Computed values

crystal, symmetry, measured, functional, remark, result
triclinic GdNb2O6, "P-1, triclinic", -, r2SCAN+rVV10, -, largest site-resolved magnetic moment 6.86 μB; magnetization 0.00 T
tetragonal La2Co2O3Te2, "I4/mmm, tetragonal", -, r2SCAN, -, "largest site-resolved magnetic moment 2.34 μB; magnetization 0.00 T; lowest energy among non-FM spin configurations, referenced to FM -37 meV per magnetic atom"
triclinic Ba2ScCrN4, "P-1, triclinic", -, r2SCAN, the magnetic order is undecided, largest site-resolved magnetic moment 0.17 μB; magnetization 0.02 T; unsigned degree of spin polarisation at EF 51 %
monoclinic BiRuO5, "P21, monoclinic", -, r2SCAN+rVV10, -, "largest site-resolved magnetic moment 0.37 μB; magnetization 0.00 T; lowest energy among non-FM spin configurations, referenced to FM -1 meV per magnetic atom"
tetragonal Ni4Ir, "I4/mmm, tetragonal", -, r2SCAN, -, "largest site-resolved magnetic moment 0.83 μB; magnetization 0.73 T; unsigned degree of spin polarisation at EF 58 %; lowest energy among non-FM spin configurations, referenced to FM 29 meV per magnetic atom"
trigonal CaMn2Co5, "P-3m1, trigonal", -, r2SCAN, the magnetic order is undecided, "largest site-resolved magnetic moment 3.49 μB; magnetization 0.00 T; unsigned degree of spin polarisation at EF 0.00 %; lowest energy among non-FM spin configurations, referenced to FM -1 meV per magnetic atom"
MnB, I41/amd, "MnB (orthorhombic FeB-type, Pnma): saturation moment per atom = 0.915 μB (ceramic, 5 K, SQUID magnetic hysteresis)", r2SCAN, -, "largest site-resolved magnetic moment 2.25 μB; magnetization 1.52 T; unsigned degree of spin polarisation at EF 6 %; lowest energy among non-FM spin configurations, referenced to FM 11 meV per magnetic atom"
NaMnAsO4, Pnma, -, r2SCAN+rVV10, -, "largest site-resolved magnetic moment 4.15 μB; magnetization 0.00 T; lowest energy among non-FM spin configurations, referenced to FM -24 meV per magnetic atom"
orthorhombic Cu2CoTeO6, "I212121, orthorhombic", -, r2SCAN+U, -, "largest site-resolved magnetic moment 2.59 μB; magnetization 0.00 T; lowest energy among non-FM spin configurations, referenced to FM -9 meV per magnetic atom"
hexagonal Sr2Tl, "P-62m, hexagonal", -, r2SCAN, -, "largest site-resolved magnetic moment 0.28 μB; magnetization 0.07 T; unsigned degree of spin polarisation at EF 33 %; lowest energy among non-FM spin configurations, referenced to FM 16 meV per magnetic atom"
orthorhombic Fe5Pt3, "Cmmm, orthorhombic", -, r2SCAN, -, "largest site-resolved magnetic moment 3.22 μB; magnetization 1.77 T; unsigned degree of spin polarisation at EF 54 %; lowest energy among non-FM spin configurations, referenced to FM 91 meV per magnetic atom"
Mn2CuGa, I4/mmm, -, r2SCAN, -, "largest site-resolved magnetic moment 3.72 μB; magnetization 0.00 T; unsigned degree of spin polarisation at EF 0.00 %; lowest energy among non-FM spin configurations, referenced to FM -7 meV per magnetic atom"
orthorhombic SrZnNiO3, "Cmcm, orthorhombic", -, r2SCAN+U, -, "largest site-resolved magnetic moment 1.67 μB; magnetization 0.00 T; lowest energy among non-FM spin configurations, referenced to FM -15 meV per magnetic atom"
Ni8C, C2/m, -, PBEsol, the magnetic order is undecided, "largest site-resolved magnetic moment 0.68 μB; magnetization 0.41 T; unsigned degree of spin polarisation at EF 65 %; lowest energy among non-FM spin configurations, referenced to FM -1 meV per magnetic atom"
monoclinic Ca2CrNbN4, "P2/m, monoclinic", -, r2SCAN, -, "largest site-resolved magnetic moment 2.39 μB; magnetization 0.00 T; lowest energy among non-FM spin configurations, referenced to FM -40.1 meV per magnetic atom"